First-principles data

1. hexagonal La2O2S (P-3m1): MACE-MPA-0 (machine-learned potential) atomic volume 19.9 Å³/atom [experimental value: volume 19.70 Å³/atom (diffraction)]
2. Zr2N2S (P-3m1), at 4 GPa: PET-OMAD-S (machine-learned potential) atomic volume 13.9 Å³/atom [experimental value: Zr2N2S (P-3m1) at ambient pressure: volume 14.43 Å³/atom (diffraction)]
3. WMoGeSi (P3m1): PBE+SOC atomic volume 15.5 Å³/atom
4. NaLiBa2F6 (I4/m): r2SCAN atomic volume 13.8 Å³/atom
5. Pb2InSnTe4 (R-3m): PBE atomic volume 33.6 Å³/atom
6. TaW2 (P-3m1): PET-OMat-S (machine-learned potential) atomic volume 16.7 Å³/atom
7. RbTa(AsO4)2 (P-3m1): HSE06 atomic volume 18.4 Å³/atom
8. ThZr3Se6 (C2/m): r2SCAN+rVV10 atomic volume 25.2 Å³/atom
9. Rh (Fm-3m), at 15 GPa: MEAM (force field) atomic volume 13.1 Å³/atom [experimental value: Rh (Fm-3m) at ambient pressure: volume 13.75 Å³/atom (diffraction)]
10. Ru (elemental ruthenium) (Fm-3m): PBE atomic volume 13.8 Å³/atom [experimental value: Ru (P63/mmc): volume 13.57 Å³/atom (diffraction)]
11. C15 ZrW2, -0.5% biaxial strain parallel to (110): PBEsol atomic volume 18.0 Å³/atom [experimental value: unstrained ZrW2 (Fd-3m): volume 18.51 Å³/atom (diffraction)]
12. AgPdSn2 (P-3m1): PBE atomic volume 22.1 Å³/atom
13. TmRh4B4 (P42/nmc): PBE atomic volume 11.6 Å³/atom
14. KGeBr3 (potassium germanium tribromide) (P213): r2SCAN+rVV10 atomic volume 36.2 Å³/atom
15. BiPtSe (P3m1): r2SCAN+rVV10 atomic volume 23.0 Å³/atom
16. AgCuIBr (R3m): r2SCAN+rVV10 atomic volume 25.9 Å³/atom